Calculated properties

Ca2AgZn4Ge3 (P-4m2) by r²SCAN => calculated band-gap energy 0.00 eV
Au3Ca2P (R-3m), on the lattice of Ca2Rh3P by r²SCAN => calculated band-gap energy 0.00 eV
Ru2K4OCl10 (I4/mmm), Mössbauer hyperfine parameters of 99Ru by r²SCAN+rVV10 => Ru isomer shift relative to Ru metal -0.34 mm/s, nuclear quadrupole coupling constant of ruthenium 0.60 mm/s, EFG Vzz (Ru) 7.78 ×10²¹ V/m², quadrupole asymmetry parameter for ruthenium 0.00
GaPt4Sr2Sb3 (P-4m2) by r²SCAN => density of states at the Fermi energy 0.49 per eV per atom
Ga7AgCa2 (P-4m2), neutral Ga vacancy (V_{Ga}), Ga-rich by r²SCAN => formation energy 0.63 eV
NiRb6Si2O8 (P-1) by r²SCAN+U => average net Bader charge per Rb atom 0.85 e, average net Bader charge per Ni atom 0.95 e, average net Bader charge per Si atom 3.27 e, average net Bader charge per O atom -1.57 e
PuSrTl2Se4 (P2/m) by r²SCAN+rVV10 => Pu spin moment magnitude (with SOC) 4.09 μB
BiKS2 (R-3m), positive charge carriers (holes) by HSE06+SOC => S (300 K, doping 1e+18 cm⁻³) 789 μV K⁻¹, S (300 K, doping 1e+19 cm⁻³) 591 μV K⁻¹, S (300 K, doping 1e+20 cm⁻³) 392 μV K⁻¹, S (300 K, doping 1e+21 cm⁻³) 196 μV K⁻¹
AlRhLa (Pnma) by r²SCAN => Rh–Al nearest-neighbor distance 2.57 Å, La–Rh nearest-neighbor distance 2.89 Å
Lu4Ba3O9 (R3), +2.4% biaxial strain in the (10-10) plane, other dimensions held by PBEsol => calculated smallest valence-to-conduction band gap at the same k-point 3.308 eV; vs measured: unstrained Lu4Ba3O9 (R3): band gap 5.64 eV (powder, diffuse reflectance)
monazite-type BiPO4, H interstitial (H_{i}), in the growth that favours it most by r²SCAN with HSE06 band edges => formation energy E_f of the defect with charge +1 for a Fermi level at the top of the valence band -2.24 eV, formation energy E_f of the defect with charge -1 for a Fermi level at the top of the valence band 6.39 eV
ZnHg2S3 (P3m1) by r²SCAN (remark: signs depend on the cell's orientation) => e15 component of the piezoelectric stress tensor -0.29 C m⁻², e22 component of the piezoelectric stress tensor -0.39 C m⁻², e31 component of the piezoelectric stress tensor -0.27 C m⁻², e33 component of the piezoelectric stress tensor 0.50 C m⁻²
film of NbN(10-10) [P-6m2] on MgB7(010) [Imma] by r²SCAN+rVV10 => shortest film–substrate distance 1.60 Å, interface dipole potential 2.42 eV
Cr3Si-type HgZr3 by r²SCAN => electronic density of states N(EF) with SO coupling 0.73 per eV per atom
Be2Ni3Si (P-3m1), gap: HSE06, wavelength: 365, period: 100, width: 30, height: 150 by PBEsol, with independent particles => film n at 365 nm 2.13, film extinction coefficient at 365 nm 1.62
TaZrC (C2/m) by r²SCAN => ε1 at 633 nm 6.2, dielectric loss factor ε″ at 633 nm wavelength 18
C6H20N2O8P2 (P2_1/c) by r²SCAN+rVV10 => VB1–VB2 splitting 0.00 eV
NiLaSi (Fdd2) by PBEsol+DMFT => max. long-lived d moment (PM state) 0.067 μB, max. instantaneous d moment 1.009 μB, ratio of the quasiparticle effective mass to the band mass 1.149
(101)-oriented ordered BaZr0.75Ti0.25O3 surface (P4/mmm), top layer O (out of BaO), then TiO (out of TiO2), O (out of BaO), ZrO (out of ZrO2) and BaO, from the bulk band edges by r²SCAN => surface ionization potential (IP) 6.29 eV
Ga3PBiSb (P3m1) by PET-OMat-S (machine-learned potential) => bulk modulus B0 46 GPa
SnGa2MgAs4 (I-42m), Si at the Ga position (Si_{Ga}), in the growth that favours it most by r²SCAN+rVV10 with HSE06 band edges => formation energy E_f of the defect with charge +1 for a Fermi level at the top of the valence band -0.39 eV, formation energy E_f of the defect with charge 0 for a Fermi level at the top of the valence band 0.77 eV
GaCoTlF6 (C2) by r²SCAN+U => average net Bader charge per Tl atom 0.93 e, average net Bader charge per Co atom 1.54 e, average net Bader charge per Ga atom 2.18 e, average net Bader charge per F atom -0.78 e
CaB4O7 (Cmcm) by PBEsol => calculated smallest valence-to-conduction band gap at the same k-point 6.878 eV
Al3Zn6Eu3SiGe2 (C2) by PET-OMat-S (machine-learned potential) => wavenumber of the lowest-lying optical phonon at the Brillouin zone centre (negative if imaginary) 65.29 cm⁻¹